First-principles data

According to an estimate of Ce³⁺'s light (r2SCAN+U ΔSCF and a learned potential's force constants), AlGa3Li4N8Sr4 (space group P-1) has an estimated Stokes shift of Ce³⁺ of 0.22 eV and an estimated width of each of Ce³⁺'s two emission bands at 300 K of 202 meV.
At the an estimate of Ce³⁺'s light (PBEsol ΔSCF and a learned potential's force constants) level, H6K3Y (space group P21/c) shows an estimated Stokes shift of Ce³⁺ of 0.31 eV and an estimated width of each of Ce³⁺'s two emission bands at 300 K of 339 meV.
According to an estimate of Ce³⁺'s light (r2SCAN+U ΔSCF and a learned potential's force constants), B10Ba4ClF2NaO18 (space group P21/c) has an estimated Stokes shift of Ce³⁺ of 0.23 eV and an estimated width of each of Ce³⁺'s two emission bands at 300 K of 194 meV.
According to an estimate of Ce³⁺'s light (r2SCAN+U ΔSCF and a learned potential's force constants), SrYAl3O7 (space group Cmm2) has an estimated Stokes shift of Ce³⁺ of 0.27 eV and an estimated width of each of Ce³⁺'s two emission bands at 300 K of 218 meV.